Simulation summary

Formula	Symmetry	System	Functional	Remark	Result	observed
V5CrFe2	I4/mmm, tetragonal	-	r²SCAN	-	imaginary part of the dielectric constant due to interband transitions at 0.5 eV 53; imaginary part of the dielectric constant due to interband transitions at 0.75 eV 44; imaginary part of the dielectric constant due to interband transitions at 1 eV 41; imaginary part of the dielectric constant due to interband transitions at 1.25 eV 36; imaginary part of the dielectric constant due to interband transitions at 1.5 eV 30; imaginary part of the dielectric constant due to interband transitions at 2 eV 28	-
SnS2 monolayer on a TiN(110) electrode	-	-	r²SCAN+rVV10	the sheet didn't stay whole	ideal work of separation (unrelaxed) 4.94 J m-2; out-of-plane spacing between the 2D layer and the electrode 2.33 angstrom; work function Φ of the contact 3.10 eV; vacuum level with the sheet relative to that without it 2.41 eV	-
YRh4Sn6	I-42m, tetragonal	-	r²SCAN	-	imaginary part of the dielectric constant due to interband transitions at 0.5 eV 35; imaginary part of the dielectric constant due to interband transitions at 0.75 eV 26; imaginary part of the dielectric constant due to interband transitions at 1 eV 15; imaginary part of the dielectric constant due to interband transitions at 1.25 eV 12; imaginary part of the dielectric constant due to interband transitions at 1.5 eV 13; imaginary part of the dielectric constant due to interband transitions at 2 eV 19	-
ZrMn2	P6_3/mmc, hexagonal	-	r²SCAN	-	d ln μ/d ln V of the magnetic moment μ 1.19; modulus of hydrostatic compression 84.2 GPa	bulk modulus 150 GPa (powder, high-pressure X-ray diffraction)
Cd4PbS4Se	R3m, rhombohedral	fixed Cd4HgS4Se cell	HSE06	-	calculated band gap 1.91 eV	-
LiHgInF6	P4_2nm, tetragonal	-	r²SCAN	-	me* (DOS) 0.55 m_e; effective conduction band density of states (300 K) 1e+19 cm^-3; energy offset of the second conduction band from the first 1.24 eV; effective mass of a hole (m*h) 2.4 m_e; hole DOS mass mdh 17 m_e; valence band effective density of states Nv at 300 K 1.8e+21 cm^-3	-
Ac3Si2S8I	C2/c, monoclinic	S_Si	r²SCAN+rVV10 with HSE06 band edges	further charges may be stable	(-/2-) CTL above the VBM 1.95 eV; (-/2-) CTL below the CBM 2.06 eV; (2-/4-) CTL above the VBM 2.51 eV; (2-/4-) CTL below the CBM 1.50 eV	-
γ-ZrH	-	-	r²SCAN	-	a-axis lattice constant 3.250 angstrom; c lattice constant 4.965 angstrom; calculated density 5.842 g/cc; mean nearest-neighbor separation 2.045 angstrom; average distance between H and its 4 nearest neighbours 2.045 angstrom	a = 3.243, c = 4.948 Å (diffraction)
Mg2CuAg	P4/mmm	-	r²SCAN	-	abs(CQ) for Cu 3.17 MHz; maximum copper nuclear quadrupole resonance (NQR) frequency 1.58 MHz; principal EFG component Vzz at the Ag site -0.33 ×10²¹ V/m²; ηQ(Ag) 0.00	-
SrSnO3	P21/m	-	r²SCAN	-	shear modulus μ 35.8 GPa; modulus of elasticity in tension 90.5 GPa; negative ratio of transverse to axial strain 0.27; calculated density 5.06 g/cc; modulus of hydrostatic compression 49.4 GPa; universal anisotropy index A^U 2.4	SrSnO3 (perovskite, Pnma): density 6.434 g/cm³ (from unit-cell volume)
C10H6Cl6CuN2	C2/c	-	r²SCAN+rVV10	-	abs(CQ) for N 2.58 MHz; maximum nitrogen nuclear quadrupole resonance (NQR) frequency 2.10 MHz	-
CaCrIn5	P4/mmm	-	r²SCAN	-	principal EFG component Vzz at the Ca site -0.74 ×10²¹ V/m²; ηQ(Ca) 0.00; abs(CQ) for Ca 0.731 MHz; maximum calcium nuclear quadrupole resonance (NQR) frequency 0.157 MHz; principal EFG component Vzz at the Cr site -0.67 ×10²¹ V/m²; ηQ(Cr) 0.00	-
HfNiPt	P4/nmm, tetragonal	-	r²SCAN	-	Drude plasma frequency 3.89 eV; vF,rms 5.07 ×10⁵ m/s; ρλ 17.9 ×10⁻¹⁶ Ω m²; lowest plasma frequency ωp 3.12 eV; maximum Drude plasma frequency 4.22 eV; ρλ along the most favorable axis 14.9 ×10⁻¹⁶ Ω m²	-
VOF2	P1, triclinic	-	r²SCAN+U and HSE06	signs depend on the cell's orientation	piezoelectric matrix element d21 (strain-charge form) -1.1 pC/N; piezoelectric matrix element d22 (strain-charge form) 0.3 pC/N; piezoelectric matrix element d23 (strain-charge form) -0.1 pC/N; piezoelectric matrix element d24 (strain-charge form) -1.4 pC/N; piezoelectric matrix element d25 (strain-charge form) 4.3 pC/N; piezoelectric matrix element d26 (strain-charge form) 2.2 pC/N	-
SrZnSi2	Cmcm, orthorhombic	-	r²SCAN	-	L* (CIELAB colour) 76; a* coordinate in CIELAB color space 2; CIELAB b* 7; CIELAB chroma C* 7	-
Fm-3m Au(110) on C2/c ZrMo2O8(001), fit 2	-	-	r²SCAN+rVV10 with HSE06 band edges	this method failed a lab check: a barrier's change between two metals on one substrate	φBn 0.360 eV; φBp 3.97 eV	-
HfFeAs	P-62m	-	MS1	not the ground state; doubtful	volume 15.0 Å³ per atom	-
orthorhombic ThS2(001)/rhombohedral Bi2Se3(0001)	-	-	r²SCAN+rVV10 with HSE06 band edges	-	valence-band offset (ThS2 minus Bi2Se3) 0.70 eV	-
LiMgPtSb	F-43m, cubic	-	r²SCAN	-	L* (CIELAB colour) 72; a* coordinate in CIELAB color space 0.00; CIELAB b* -1; CIELAB chroma C* 1	-
Ti0.7Zr0.3O2 in contact with InSb	-	-	r²SCAN with hybrid band edges	a learned potential made the glass; this method failed its lab check	conduction band offset (CBO, Ti0.7Zr0.3O2 relative to InSb) 1.80 eV; valence band offset (VBO, barrier for holes) 2.793 eV	-
Ba3Ag8Zn3	Immm, orthorhombic	-	r²SCAN	-	volume 23.8 Å³ per atom	-
SrHSCl	P6_3mc, hexagonal	-	TPSS	-	calculated band gap 4.51 eV	-
C18H18N4O10S2	P-1, triclinic	-	r²SCAN+rVV10	-	C 2p electron count per atom (filled states) 2.8; centroid of the occupied C 2p PDOS (E_VBM = 0) -4.25 eV; H 1s electron count per atom (filled states) 0.6; centroid of the occupied H 1s PDOS (E_VBM = 0) -5.87 eV; O 2p electron count per atom (filled states) 4.7; centroid of the occupied O 2p PDOS (E_VBM = 0) -2.80 eV	-
Sc3In3WO12	R3, rhombohedral	-	HSE06	-	a-axis lattice constant 9.390 angstrom; c lattice constant 8.853 angstrom; calculated density 6.302 g/cc; mean nearest-neighbor separation 2.003 angstrom	-